formula; symmetry; case; expt.; theory; remark; result
IrGeP; Pmn21, #31; evaluated at temperature T = 600 K; -; r²SCAN; -; "third- to second-order force ratio F3/F2 in percent at classical thermal displacements 18; percent of heat-carrying phonon scattering due to four-phonon processes 7; Wigner coherence term as a percentage of total κL 0.00"
amorphous lanthanum germanium titanium tantalum oxide (Ge/(La+Ge+Ti+Ta) = 0.27, Ti/(La+Ge+Ti+Ta) = 0.27, Ta/(La+Ge+Ti+Ta) = 0.15); -; -; -; r2SCAN+rVV10; a learned potential made the glass; "dielectric constant (electronic part) 4.16; static dielectric constant κ 20.3"
CoPtS4; C2/m, #12; -; -; r2SCAN+rVV10; -; "real part of the dielectric constant at a wavelength of 633 nm 11; imaginary part of the relative permittivity at 633 nm 13"
CrRuSbO7; Pc, #7; -; -; r2SCAN+U+rVV10; -; heat of formation -1.53 eV atom⁻¹
SrIn2Ga2; I4/mmm, #139; -; -; r²SCAN; -; "L* value 79; colour parameter a* 4; colour coordinate b* -5; C* 7"
YLuCu4O8; I-4; -; -; GGA-PBEsol; -; volume per atom 10.6 Å³/atom
Ti4Nb4Sn3; I4/mmm, #139; -; -; r²SCAN; metallic, and in good metals electrons carry most of the heat; "K/μ 2.44; longitudinal wave speed cL 5.36 km/s; speed of sound (transverse waves) 2.76 km/s; average sound velocity 3.09 km/s; TD 348 K; κ_min 0.87 W/m·K"
CaScSe2; R-3m; (11-20) surface, 5.9 Å film; -; HSE; -; calculated VBM–CBM gap 0.00 eV
lanthanum zirconate; C2/m, #12; vacant O site, 2c site (0, 0, 0.5); -; r2SCAN with HSE06 band edges; -; "(-2/-1) charge transition level above the VBM 5.36 eV; (-2/-1) charge transition level below the CBM 0.28 eV"
TaTi3C4; Pm-3m; on the lattice of Hf3TaC4; -; r²SCAN; -; bulk elastic modulus 151 GPa
La4PN2Te2; C2/m, #12; -; -; r2SCAN+rVV10; -; "average Bader charge of La 1.77 e; average Bader charge of P -1.38 e; average Bader charge of N -1.65 e; average Bader charge of Te -1.21 e"
SrAgCrTe3; P21/m; (001) surface, 9.4 Å film; -; PBEsol+DMFT; -; "largest local d moment surviving at long times in the paramagnet 3.791 μB; maximum instantaneous local moment of a d shell 3.948 μB"
Al28Si6P21; P-4m2; -; -; r²SCAN; -; heat of formation -0.53 eV atom⁻¹
MgGe6; Cmcm, #63; at the lattice parameters of NaGe6; -; GGA-PBEsol; -; DOS within ~0.4 eV of EF 0.322 states/eV per atom
sulvanite-type copper vanadium telluride; -; evaluated at temperature T = 600 K; -; r2SCAN+rVV10; -; "phonon thermal conductivity 3.1 W/m·K; lattice thermal conductivity without isotope scattering 3.1 W/m·K; phonon thermal conductivity κph in grains of size 100 nm 1.8 W/m·K; phononic thermal diffusivity 1.9 mm²/s; heat capacity at constant volume (Cv) 1.64 MJ/(m³ K); heat-capacity-weighted anharmonic linewidth-to-frequency ratio in percent 2.4"
MgZnSnSe4; I-4, #82; -; -; r2SCAN+rVV10; -; "shear modulus 19.5 GPa; Young's modulus E 49.7 GPa; Poisson coefficient 0.28; crystallographic density Dx 4.72 g cm⁻³; bulk modulus B 37.1 GPa; universal anisotropy 1.2"
dysprosium cobaltite; Pnma, #62; evaluated at temperature T = 300 K; -; r2SCAN+U; -; "phonon thermal conductivity 10 W/m·K; lattice thermal conductivity without isotope scattering 10 W/m·K; phonon thermal conductivity κph in grains of size 100 nm 5.9 W/m·K; phononic thermal diffusivity 3.4 mm²/s; heat capacity at constant volume (Cv) 3.04 MJ/(m³ K); heat-capacity-weighted anharmonic linewidth-to-frequency ratio in percent 1.4"
Ni2CuZn4; I4/mmm, #139; -; -; TM; -; DOS within ~0.2 eV of EF 0.333 states/eV per atom
Ra2CrPuO6; Fm-3m, #225; -; -; r2SCAN+U; -; volume per atom 14.7 Å³/atom
CaZr2Zn3; P4/mmm, #123; -; -; r²SCAN; -; "mean Ca Bader volume 14.8 Å³; mean Zr Bader volume 17.3 Å³; mean Zn Bader volume 23.5 Å³"
BaGaNbO5; C2/c, #15; holes; -; r2SCAN + SOC; -; "absolute Seebeck coefficient S(T = 300 K) at doping level N = 1e+18 cm⁻³ 710 uV/K; absolute Seebeck coefficient S(T = 300 K) at doping level N = 1e+19 cm⁻³ 512 uV/K; absolute Seebeck coefficient S(T = 300 K) at doping level N = 1e+20 cm⁻³ 315 uV/K; absolute Seebeck coefficient S(T = 300 K) at doping level N = 1e+21 cm⁻³ 127 uV/K"
ordered In0.25Al0.75P; Pmm2, #25; at the lattice parameters of InAl3As4; -; HSE; without LO-TO splitting; ω_max(Γ) 391 1/cm
anatase TiO2; I41/amd; -; a = 3.779, c = 9.498 Å (anatase, powder XRD), density 3830 kg/m³ (anatase); HSE; -; "unit-cell parameter a 3.760 Å; lattice parameter c 9.588 Å; crystallographic density Dx 3.913 g cm⁻³; average nearest-neighbour interatomic distance 1.926 Å; mean separation ⟨d⟩ between titanium and its 6 closest neighbors 1.943 Å"
minrecordite (CaZn(CO3)2); -; evaluated at temperature T = 600 K; -; r²SCAN; -; "phonon thermal conductivity along the a axis 2.5 W/m·K; b-axis lattice thermal conductivity 2.5 W/m·K; lattice thermal conductivity along the c axis 2.1 W/m·K"